r2SCAN predicts that hexagonal In2SiF6 [P63mc, No. 186] has an atomic volume of 15.9 Å³/atom.
HSE06+D3 gives trigonal Sc2H2ClBr3 [P3m1, No. 156] an atomic volume of 19.1 Å³/atom.
r2SCAN+D3(BJ)-ATM+SOC gives Cd2Hg3Te5 [R3m] (-3% biaxial strain in the (0001) plane) an atomic volume of 33.5 Å³/atom.
PBEsol predicts that rhombohedral InB3Al4N8 [R3m, No. 160] has an atomic volume of 9.3 Å³/atom.
r2SCAN+rVV10 gives monoclinic CsYTiSe4 [P21/m, No. 11] an atomic volume of 31.1 Å³/atom.
PBEsol gives SrCaZrPbO6 [R3] (-1.6% uniaxial strain along [1-100]) an atomic volume of 13.9 Å³/atom.
r2SCAN gives orthorhombic MoRh2Cu [Cmcm, No. 63] an atomic volume of 13.6 Å³/atom.
LDA gives BC8 Si an atomic volume of 17.9 Å³/atom. Experimentally, it has a volume of 18.26 Å³/atom (diffraction).
r2SCAN predicts that double perovskite Cs2KInF6 has an atomic volume of 19.8 Å³/atom.
r2SCAN gives Ca2MoCu [Pmc21] an atomic volume of 27.9 Å³/atom.
r2SCAN gives rhombohedral ordered SnS0.2Se0.6Te0.2 [R3m, No. 160] an atomic volume of 28.3 Å³/atom.
r2SCAN+rVV10 predicts that monoclinic C21H17NO [P21, No. 4] has an atomic volume of 8.9 Å³/atom.
r2SCAN+rVV10 predicts that orthorhombic Ba3Pd2Bi3 [Cmcm, No. 63] has an atomic volume of 31.4 Å³/atom.
r2SCAN predicts that cubic Sc3GaN [Pm-3m, No. 221] has an atomic volume of 16.7 Å³/atom.
HSE06 predicts that CaRhO6Br [P312] (+2.4% biaxial strain in the (0001) plane) has an atomic volume of 12.5 Å³/atom.
r2SCAN+rVV10 predicts that triclinic Cs4PtP2S8 [P-1, No. 2] has an atomic volume of 30.0 Å³/atom.
r2SCANh predicts that Na2In2GeSe6 [Cc] has an atomic volume of 29.2 Å³/atom. Experiment gives it a volume of 28.33 Å³/atom (293 K, diffraction).
PBEsol predicts that orthorhombic Ca2La2AlSi3 [Imm2, No. 44] has an atomic volume of 24.8 Å³/atom.
r2SCAN gives monoclinic LaAuSe2 [C2/m, No. 12] (biaxially strained by -2% in the (001) plane) an atomic volume of 29.9 Å³/atom.
PBEsol predicts that Ir7Ge [Fm-3m] has an atomic volume of 14.1 Å³/atom.
r2SCAN+rVV10 gives monoclinic TlZnInBr4 [P21/m, No. 11] an atomic volume of 31.5 Å³/atom.
r2SCAN gives monoclinic Ag2Al5 [C2/m, No. 12] an atomic volume of 16.2 Å³/atom.
BEEF-vdW gives MoPd4Ag [Pmmm] an atomic volume of 16.0 Å³/atom.
r2SCAN+rVV10 predicts that GaAsSeS3 [P1] has an atomic volume of 24.2 Å³/atom.
r2SCAN+D3(BJ)-ATM gives monoclinic Mg2CdO3 [Cc, No. 9] an atomic volume of 13.0 Å³/atom.
LDA predicts that tetragonal AlBN2 [P-4m2, No. 115] (at 10 GPa) has an atomic volume of 7.6 Å³/atom.
r2SCAN predicts that NiCu5 [Cmmm] (at 2.5 GPa) has an atomic volume of 11.1 Å³/atom.
r2SCAN gives a random mixed crystal of FexCo1−xTi2S4 (x = 0.733) [C2/m, No. 12] (remark: One of its two starts of the spins gave no result, and may have been far lower, so its energies are only upper limits) an atomic volume of 16.8 Å³/atom.
HSE06 gives L12 Fe3Pt [Pm-3m, No. 221] (biaxially strained by +1.5% in the (111) plane) an atomic volume of 13.3 Å³/atom. In experiments on unstrained Fe3Pt (Pm-3m), the volume is 14.49 Å³/atom (diffraction).
HSE06 predicts that trigonal CaZn2As2 [P-3m1, No. 164] has an atomic volume of 21.1 Å³/atom. Measurements on it find a volume of 21.03 Å³/atom (diffraction).
r2SCAN+rVV10 gives triclinic C30H32N2 [P-1, No. 2] an atomic volume of 8.8 Å³/atom.
r2SCAN+U predicts that monoclinic Li4CrVO6 [C2, No. 5] has an atomic volume of 8.4 Å³/atom.